Simulation summary

TPSS predicts that a neutral Sn vacancy in SnGe2STe2 in P3m1 (24-atom cell) has a calculated widest gap in the density of states around E<sub>F</sub> of 0.698 eV and a calculated highest occupied to lowest unoccupied eigenvalue gap of 0.000 eV.
MACE-MPA-0 (machine-learned potential) gives Ni<sub>2</sub>Pd<sub>2</sub>Pt<sub>2</sub>Fe<sub>4</sub>CoMn in Pm, monoclinic a transverse elastic wave velocity in the polycrystal of 2.415 km/s and a Debye temperature Θ<sub>D</sub> from the average sound velocity of 340.3 K.
DFT (r2SCAN) predicts that Rh<sub>5</sub>CuSe<sub>8</sub> in F-43m, cubic has a mass density of 7.33 g/cm³.
DFT (r2SCAN) predicts that UNa<sub>2</sub>O<sub>4</sub> in Cmmm, orthorhombic has an average Bader charge of Na of 0.89 e, an average Bader charge of U of 2.91 e and an average Bader charge of O of -1.17 e.
hybrid DFT (HSE06) predicts that Te on Si's site in amorphous Si2N2O (mean over sites) (remark: this method failed its lab check in oxides; a learned potential made the glass; often metastable) has a (2+/+) CTL above the VBM of -0.13 eV, a (2+/+) CTL below the CBM of 4.81 eV, a (2+/0) CTL above the VBM of 0.14 eV and a (2+/0) CTL below the CBM of 4.55 eV.
r2SCAN+rVV10 shifted to the HSE06 gap gives AuCuCl<sub>4</sub> in C2/c, monoclinic a static refractive index n(0) of 2.55, an optical permittivity ε<sub>opt</sub> of 6.52, a real refractive index (589 nm) of 1.25, a birefringence Δn at long wavelengths of 0.557, a 589 nm birefringence of 1.076 and a direct optical absorption onset E<sub>onset</sub> at 1 μm⁻¹ of 1.51 eV.
isotropic Eliashberg theory in r2SCAN gives Ga<sub>2</sub>Cd<sub>2</sub>PdNi<sub>3</sub> in P4/mmm, tetragonal (spin-orbit: if heavy) a r2SCAN-based isotropic Migdal–Eliashberg critical temperature corrected for spin-orbit interaction where applicable of 0.0 K.
DD-RSH-CAM predicts that interstitial P in BeSiP2 in I-42d (remark: further charges may be stable) has a (+/−) CTL above the VBM of 1.31 eV and a (+/−) CTL below the CBM of 0.63 eV.
r2SCAN+rVV10 gives ZrBi<sub>6</sub>Te<sub>5</sub> in P-3m1, trigonal a B<sub>0</sub> of 30 GPa.
Hartree-Fock predicts that MgCd4S2Se3 in R3m (-4.5% uniaxial strain along [0001]) has a strain energy E<sub>s</sub> of 13.41 meV per atom and a uniaxial normal stress (compression negative) of -3.219 GPa.
r2SCAN+U gives NiTeO<sub>4</sub> in P2<sub>1</sub>/c, monoclinic a c<sub>v</sub> at 298 K of 0.437 J/(g K).
r2SCAN + spin-orbit coupling gives VNi6Pd in P4/mmm a local orbital moment on V for spin quantisation along the c axis of -0.006 Bohr magnetons, a V orbital magnetic moment (spin quantization axis along a) of -0.004 Bohr magnetons and a Pd orbital magnetic moment (spin quantization axis along a) of 0.013 Bohr magnetons.
DFT (r2SCAN) gives SrTeO<sub>4</sub> in Pbcn, orthorhombic a κ<sub>L</sub> along a at room temperature (BTE, r2SCAN) of 3.27 W/m-K, a component of the lattice thermal conductivity tensor along b at room temperature (DFT-r2SCAN, BTE) of 1.81 W/m-K, a r2SCAN BTE lattice thermal conductivity along c at room temperature of 3.91 W/m-K, a Λ at κ<sub>cum</sub>/κ<sub>L</sub> = 0.5 (r2SCAN phonon BTE, 300 K) of 20.5 nm, an isotopically pure average lattice thermal conductivity at room temperature (r2SCAN, BTE) of 3.02 W/m-K and a four-phonon contribution to the total scattering rate of heat-carrying phonons at room temperature (BTE, r2SCAN) of 6.2 %.
r2SCAN shifted to the HSE06 gap predicts that Cr<sub>3</sub>AlZn<sub>2</sub>S<sub>8</sub> in R-3m, rhombohedral has a static refractive index n(0) of 2.68, an optical permittivity ε<sub>opt</sub> of 7.18, a real refractive index (589 nm) of 2.91, a birefringence Δn at long wavelengths of 0.021, a 589 nm birefringence of 0.012 and a direct optical absorption onset E<sub>onset</sub> at 1 μm⁻¹ of 2.78 eV.
DFT (r2SCAN) gives Pt3Si on c-BN(001) a specific interfacial energy of 3.77 J/m2.
DFT (r2SCAN) predicts that Sc<sub>3</sub>As<sub>5</sub>O<sub>12</sub> in I-43m, cubic (remark: with most of the surface rearranged) has a particle flatness (Wulff model) of 1, an elongation of the Wulff polyhedron of 1 and a ΔE<sub>f</sub> (5 nm particle) of -2.164 eV atom⁻¹.
hybrid DFT (HSE06) gives Al<sub>5</sub>Ag in P2/m, monoclinic an average DOS within approximately ±0.2 eV of the Fermi level of 0.307 states/eV per atom.
PBEsol+D3 gives Pb<sub>3</sub>MgO<sub>4</sub> in P-43m, cubic a lowest optical phonon frequency at Γ (imaginary shown as negative) of -84.73 cm-1.
DFT (r2SCAN) predicts that Sn<sub>4</sub>Mg<sub>2</sub>Sr<sub>3</sub> in C2/m, monoclinic (remark: metallic, and in good metals electrons carry most of the heat) has a K/μ of 1.44, a longitudinal wave speed c<sub>L</sub> of 3.97 km/s, a transverse speed of sound of 2.38 km/s, a Debye sound velocity v<sub>D</sub> of 2.63 km/s, a Debye temp. of 250 K and a lower limit of lattice thermal conductivity of 0.49 W/m-K.
DFT (r2SCAN) gives Mg7Ni2Cu2 in C2/m a worst-axis resistivity scaling figure of merit ρ<sub>0</sub> × λ of 20.9 ×10⁻¹⁶ Ω m².
DFT (r2SCAN) gives In<sub>2</sub>MgSr in Pnma, orthorhombic an ω<sub>p</sub> of 2.52 eV, a Fermi velocity v<sub>F</sub> (rms) of 4.57 ×10⁵ m/s, an electrical resistivity times electron MFP of 39.0 ×10⁻¹⁶ Ω m², a minimum plasma energy ħω_p of 2.16 eV, a largest intraband plasma frequency of 2.70 eV and a ρ<sub>0λ</sub> along the best axis of 35.5 ×10⁻¹⁶ Ω m².
r2SCAN+rVV10 with HSE06 band edges gives a Mg dopant on a Na site in InTm<sub>2</sub>Na<sub>3</sub>Se<sub>6</sub> in C2/m, monoclinic (Wyckoff site 4g, x = 0, y = 0.33, z = 0) (remark: 4f levels left out) a (+/0) CTL above the VBM of 2.16 eV and a (+/0) CTL below the CBM of 0.04 eV.
r2SCAN+rVV10 with HSE06 band edges predicts that the polar orthorhombic hafnia-structured ZrO<sub>2</sub>(110)–Fe(110) interface has an n-SBH of 1.84 eV.
DFT (r2SCAN) gives BaCaLaBiO6 in P-1 a distance between the nearest bismuth and oxygen atoms of 2.09 Å, a distance between the nearest lanthanum and oxygen atoms of 2.33 Å, a distance between the nearest calcium and oxygen atoms of 2.35 Å and a distance between the nearest barium and oxygen atoms of 2.63 Å.
r2SCAN with HSE06 band edges gives Cu vacancy in CuNiSbS3 in P212121 (in the growth that favours it most) a formation energy (E<sub>F</sub> = E<sub>g</sub>/2) of 0.49 eV.
DFT (r2SCAN) gives LaMnSe3 in Pnma a volume magnetization μ<sub>0M</sub> of 0.40 T and a spin polarization ratio at the Fermi level of 99 %.
DFT (r2SCAN) predicts that Sn<sub>4</sub>AlZn<sub>3</sub>Sr<sub>2</sub> in P-4m2, tetragonal has a Sr-4d N(E<sub>F</sub>) per eV per Sr atom of 0.14, a Zn-3d N(E<sub>F</sub>) per eV per Zn atom of 0.006, an Al-3p N(E<sub>F</sub>) per eV per Al atom of 0.14, a Sn-5s N(E<sub>F</sub>) per eV per Sn atom of 0.047 and a Sn-5p N(E<sub>F</sub>) per eV per Sn atom of 0.20.
DFT (r2SCAN) predicts that Ti<sub>3</sub>MgN in Pm-3m, cubic has an interband ε<sub>2</sub> at 3 eV of 18 and an interband ε<sub>2</sub> at 5 eV of 5.7.
r2SCAN+rVV10 shifted to the HSE06 gap gives GaYCs<sub>2</sub>Br<sub>6</sub> in P2<sub>1</sub>/c, monoclinic a direct optical absorption onset E<sub>onset</sub> at 1 μm⁻¹ of 4.03 eV, a calculated excess of the optical onset over the energy gap of 0.06 eV, a direct optical absorption onset E<sub>onset</sub> at 10 μm⁻¹ of 4.25 eV, an α<sub>direct</sub> at λ = 589 nm of 0.00 per μm and a maximum theoretical PV efficiency for a 0.5-micrometer-thick absorber (direct absorption only) of 0.0 %.
r2SCAN+D4 gives Bi<sub>2</sub>O<sub>2</sub>Se in Immm, orthorhombic a directionally averaged hole effective mass (harmonic mean) of 0.733 m_e. Measurements on Bi2O2Se (I4/mmm) find a hole mass of 2.41 m_e (single crystal, longitudinal, ARPES).
DFT (r2SCAN) gives ZnAuYLa in F-43m, cubic a B<sub>0</sub> of 69 GPa.
r2SCAN+rVV10 gives C<sub>8</sub>H<sub>12</sub>NO<sub>5</sub>PS<sub>2</sub> in P2<sub>1</sub>/m, monoclinic a main component V<sub>zz</sub> of the EFG tensor at P of -4.50 ×10²¹ V/m², a phosphorus electric field gradient (EFG) asymmetry parameter of 0.85, a main component V<sub>zz</sub> of the EFG tensor at N of -8.59 ×10²¹ V/m², a nitrogen electric field gradient (EFG) asymmetry parameter of 0.41, an absolute value of eQV_zz/h at the nitrogen nucleus of 4.25 MHz and a highest-frequency N NQR line of 3.62 MHz.